r²SCAN run on BaCaBe2(BO3)2F2 (#165) finished: mean electron mass = 0.59 electron masses
r2SCAN+U run on LiTl3Cr2Cl9 (P-3m1) finished: magnetisation = 0.23 T
r²SCAN run on MgZr2Zn2 (#65) finished: electrons per atom (filled shells, Zr 4d) = 3.6, band centre from the Fermi level (filled shells, Zr 4d) = -1.31 eV, electrons per atom (filled shells, Zn 3d) = 9.9, band centre from the Fermi level (filled shells, Zn 3d) = -7.15 eV
r²SCAN run on Sr2Zn2In2Cd3Ga (#5) finished: volume = 24 Å³ per atom
HSE06 run on CoPtSi4 (#166) finished: volume = 14 Å³ per atom
Boltzmann equation in PET-OMAD, on a structure that the potential relaxed and DFT didn't run on B4C (boron carbide) (#8), temperature: 300 finished: share of the lattice thermal conductivity that is tunnelling between modes at 300 K by the Boltzmann equation in a learned potential = 0.32 %, share of the heat-carrying phonons' scattering that is by four-phonon collisions at 300 K by the Boltzmann equation in a learned potential = 1.7 %, free path beyond which half of the heat is carried at 300 K by the Boltzmann equation in a learned potential = 250.5 nm, lattice thermal conductivity along a at 300 K by the Boltzmann equation in a learned potential = 99.52 W/(m K), lattice thermal conductivity along b at 300 K by the Boltzmann equation in a learned potential = 102.57 W/(m K), lattice thermal conductivity along c at 300 K by the Boltzmann equation in a learned potential = 103.94 W/(m K) [experimental value: B4C (R-3m): thermal conductivity = 29 W/(m K) (ceramic, hot pressed); B4C (rhombohedral, R-3m): thermal conductivity = 29 W/(m K) (293 K)]
HSE06 run on half-Heusler HfPtGe (F-43m), at 10 GPa finished: calculated smallest direct gap = 2.630 eV
r²SCAN run on Ba2Au6InAl (#12) finished: interband ε2 (3 eV) = 6.0, interband ε2 (5 eV) = 4.5
HSE06 run on monoclinic hafnium dioxide, Ca_Hf-C_O finished: net spin moment (charge +2) = 0 μB, net spin moment (charge 0) = 2 μB, net spin moment (charge -1) = 1 μB, net spin moment (charge -3) = 1 μB, net spin moment (charge -4) = 0 μB
PET-OMat-S (machine-learned potential) run on NiPd2Fe (P4/mmm) finished: volume = 13 Å³ per atom
HSE06 run on ordered In0.125Al0.875N (#8), N_In center finished: emission width at 300 K (hole capture at charge 0) = 0.65 eV
BLYP run on B2 RuGa (#221) finished: energy of formation = -0.1 eV per atom [experimental value: formation enthalpy = -70.8 kJ/mol, or -0.3669 eV/atom (powder, high-temperature direct synthesis calorimetry)]
HSE06 run on PbSe2 (lead diselenide) (#205), +1.2% biaxial strain in the (111) plane finished: lowest optical phonon at the zone centre (negative if imaginary) = 14.93 cm⁻¹
r²SCAN run on Li3LaAs2 (#164), at 600 K finished: frequency below which heat is carried in 100 nm grains (50%) = 61 cm-1, frequency below which heat is carried in 100 nm grains (90%) = 134 cm-1
DD-RSH-CAM run on Li4Ba2SrCaBi4 (#12) finished: calculated band gap = 0.8 eV
r2SCAN+U run on Ba3Cr2ZrO9 (#5) finished: largest spin moment within a sphere = 1.69 μB, best other order less best altermagnet = -27 meV per magnetic atom
HSE06 run on CaNi3Si2 (#191), Sr_Ca center, 1 in 6 finished: density of states within about 0.4 eV of the Fermi level = 0.418 states/eV per atom
r2SCAN+rVV10 with HSE06 band edges run on SnGeS3 (#14), N_S center, site 4e at 0.05 0.68 0.92, in the growth that favours it most (remark: further charges may be stable) finished: formation energy with Fermi level in mid gap = 1.71 eV
r²SCAN run on La2Pt5Zn5 (#47) finished: mean Bader charge (La) = 1.61 e, mean Bader charge (Pt) = -0.92 e, mean Bader charge (Zn) = 0.28 e
r2SCAN+rVV10 run on AlF3(0001) (R-3c) covered by Y2C(0001) (R-3m) (remark: this method failed a lab check: work of separation) finished: work of separation = 2.24 J/m²
r²SCAN run on Ge7Si9 (P1) finished: mean Bader charge (Ge) = -0.21 e, mean Bader charge (Si) = 0.16 e
r2SCAN+rVV10 run on Y3SnTe2 (#71) finished: bulk modulus = 63 GPa
r²SCAN run on YNi5B2 (#71) finished: bulk modulus = 196 GPa
r2SCAN+rVV10 run on a-Sb22As13P10Se55 (remark: a learned potential made the glass) finished: density = 4.679 g/cm³, Young's modulus = 18.418 GPa, mean coordination = 2.493, mean bond length = 2.514 Å, formation energy = -0.094 eV/atom